{"compound": "NaFeO2", "space_group": "C2/c", "method": "r²SCAN+U", "density [g/cm³]": 4.41, "experiment": "NaFeO2 (phase not stated): density = 4.05 g/cm³"}
{"compound": "K4CrAgAs2", "space_group": "Imm2", "method": "DFT-r2SCAN", "calculated least direct gap [eV]": 1.06}
{"compound": "CoVO(PO4)", "space_group": "C2/c", "method": "r²SCAN+rVV10", "spin polarisation of a current along its best direction [%]": 0.0, "largest altermagnetic splitting [eV]": 0.00, "mean altermagnetic splitting [eV]": 0.000, "lead of the best altermagnetic order over the best other [meV per magnetic atom]": -13.1}
{"compound": "Ruddlesden-Popper SrLa2Al2O7", "space_group": "I4/mmm", "method": "DFT-r2SCAN", "bulk modulus [GPa]": 177, "experiment": "bulk modulus = 137 GPa"}
{"compound": "USi", "space_group": "Pnma", "method": "DFT-PBE", "magnetic moment [μB per atom]": 0.0}
{"compound": "Sc2(CN2)3", "space_group": "P6322", "method": "DFT-r2SCAN", "static dielectric constant": 11}
{"compound": "LaRuSi", "space_group": "P4/nmm", "method": "DFT-r2SCAN", "density [g/cm³]": 6.86, "cohesive energy [eV/atom]": 5.81, "states at Fermi level [per eV per atom]": 0.73}
{"compound": "GaAlO3", "space_group": "R3m", "system": "-0.5% biaxial strain in the (0001) plane", "method": "HSE06@PBE", "calculated band gap [eV]": 3.7, "experiment": "GaAlO3 (alloy, R-3c): band gap = 6.45 eV (film, XPS energy-loss onset)"}
{"compound": "Mg3CdS4", "space_group": "Pmn21", "method": "DFT-r2SCAN", "magnetic moment [μB per atom]": 0.0}
{"compound": "Th2CH3", "space_group": "P-3m1", "method": "linear response in PBEsol", "electron-phonon coupling λ": 0.61}
{"compound": "CsK3AuSb", "space_group": "Cmcm", "method": "DFT-r2SCAN", "density [g/cm³]": 4.10, "cohesive energy [eV/atom]": 1.98}
{"compound": "MoAg", "space_group": "Pmma", "method": "DFT-PBE", "formation energy [eV per atom]": 0.5}
{"compound": "LaZn", "space_group": "Pm-3m", "system": "-1% biaxial strain in the (110) plane", "method": "LDA (VWN)", "density of states within about 0.2 eV of the Fermi level [states/eV per atom]": 0.999, "mean Fermi velocity [10⁵ m/s]": 4.492}
{"compound": "BaCaSi", "space_group": "P4/nmm", "method": "DFT-PBE", "density [g/cm³]": 3.37, "energy above competing phases [meV/atom]": -33, "cohesive energy [eV/atom]": 3.22, "states at Fermi level [per eV per atom]": 0.02}
{"compound": "MgSiH2F8", "space_group": "P-1", "method": "r²SCAN+rVV10", "density [g/cm³]": 2.72, "energy above competing phases [meV/atom]": 31, "cohesive energy [eV/atom]": 4.50}
{"compound": "MnIrSn", "space_group": "P4/nmm", "method": "DFT-r2SCAN", "largest atomic moment [μB]": 4.01, "magnetisation [T]": 0.90, "size of the spin polarisation at Fermi level [%]": 9, "lead of parallel spins over the best other order [meV per magnetic atom]": 16.8}
{"compound": "RbTa(PO4)2", "space_group": "R-3", "method": "DFT-r2SCAN", "density [g/cm³]": 4.07, "cohesive energy [eV/atom]": 5.85}
{"compound": "MoSeTe", "space_group": "P63mc", "system": "two-dimensional (2D) nanosheet, 1 layer", "method": "PET-OMat-S+D3(BJ) (machine-learned potential)", "cleavage energy [J/m²]": 0.6}
{"compound": "ZnSnN2", "space_group": "Pmc21", "method": "DFT-HSE06", "calculated least direct gap [eV]": 1.35, "density [g/cm³]": 6.56, "energy above competing phases [meV/atom]": 28}
{"compound": "HgBO2", "space_group": "C2/c", "method": "r²SCAN+rVV10", "density [g/cm³]": 6.87, "energy above competing phases [meV/atom]": 33, "cohesive energy [eV/atom]": 4.90}
{"compound": "Li3FeMoO5", "space_group": "P1", "method": "DFT-r2SCAN", "density [g/cm³]": 4.77, "energy above competing phases [meV/atom]": 27, "cohesive energy [eV/atom]": 4.99}
{"compound": "Nb2N3", "space_group": "P-4m2", "method": "DFT-r2SCAN", "width of the clear window above the lowest plasmon [eV]": 0.07, "width of the hyperbolic range of photon energy [eV]": 0.50, "chroma C*": 3, "lightness L*": 69, "redness a*": -2, "yellowness b*": 2}
{"compound": "ScNi2Si2", "space_group": "Fmmm", "method": "DFT (LDA)", "volume [Å³ per atom]": 13}
{"compound": "LiLu2Te3", "space_group": "Immm", "method": "r²SCAN+rVV10", "density [g/cm³]": 7.65, "energy above competing phases [meV/atom]": 15, "cohesive energy [eV/atom]": 4.45, "states at Fermi level [per eV per atom]": 0.32}
{"compound": "BaYAgSe3", "space_group": "Cmcm", "method": "r²SCAN+rVV10", "density-of-states mass of the electrons [mₑ]": 0.74, "electron mass in the lightest direction [mₑ]": 0.40, "electron mass in the heaviest direction [mₑ]": 1.10, "electrons' distance to the next band at their edge [eV]": 0.55, "density-of-states mass of the holes [mₑ]": 0.71, "hole mass in the lightest direction [mₑ]": 0.38}
{"compound": "TaMoW6", "space_group": "R-3m", "system": "1 + 1 superlattice", "method": "WC", "density of states within about 0.4 eV of the Fermi level [states/eV per atom]": 0.445}
{"compound": "rock-salt LaP", "method": "BEEF-vdW", "volume [Å³ per atom]": 28, "experiment": "volume = 27.34 Å³/atom (diffraction)"}
{"compound": "Mg4H2O5", "space_group": "P-3m1", "system": "two-dimensional (2D) nanosheet, 1 layer", "method": "PBE+D3(BJ)", "cleavage energy [J/m²]": 0.7}
{"compound": "ScH3", "space_group": "R-3c", "method": "DFT-r2SCAN", "formation energy [eV per atom]": -0.3}
{"compound": "Ti2NbO3", "space_group": "P-62m", "method": "DFT-r2SCAN", "density [g/cm³]": 6.11, "energy above competing phases [meV/atom]": 137, "cohesive energy [eV/atom]": 6.55, "states at Fermi level [per eV per atom]": 0.60}
{"compound": "CdZn2O3", "space_group": "I-4m2", "method": "PET-OMAD-S (machine-learned potential)", "elastic constant C44 [GPa]": 39.50, "Poisson's ratio (Hill average)": 0.396, "longitudinal speed of sound in a polycrystal [km/s]": 5.208, "transverse speed of sound in a polycrystal [km/s]": 2.158, "elastic Debye temperature [K]": 308.4}
{"compound": "ZrNiZn2", "space_group": "F-43m", "method": "DFT-r2SCAN", "magnetic moment [μB per atom]": 0.0}